H1 Li1 O6 V2 (#15) | DFT (r2SCAN) | volume 12.1 Å^3/atom
Ca2 Cu1 Pt3 Sn4 (#115) | DFT (r2SCAN) | volume 22.1 Å^3/atom
Br7 Cr1 Tl4 (#12) | r2SCAN+U+rVV10 | volume 31.5 Å^3/atom
C6 Ca3 Mg1 (#6) | Hartree-Fock | volume 17.1 Å^3/atom
Sc12Ni6Ga (Im-3) | DFT (r2SCAN) | volume 18.9 Å^3/atom
S1 Si3 Te2 Y6 (#12) | hybrid DFT (HSE06) | volume 25.6 Å^3/atom
cadmoselite (CdSe) | hybrid DFT (HSE06) | volume 29.0 Å^3/atom; vs experiment: volume = 28.05 Å³/atom (diffraction)
O8 Sr2 Zr3 (#12) | hybrid DFT (HSE06) | volume 15.4 Å^3/atom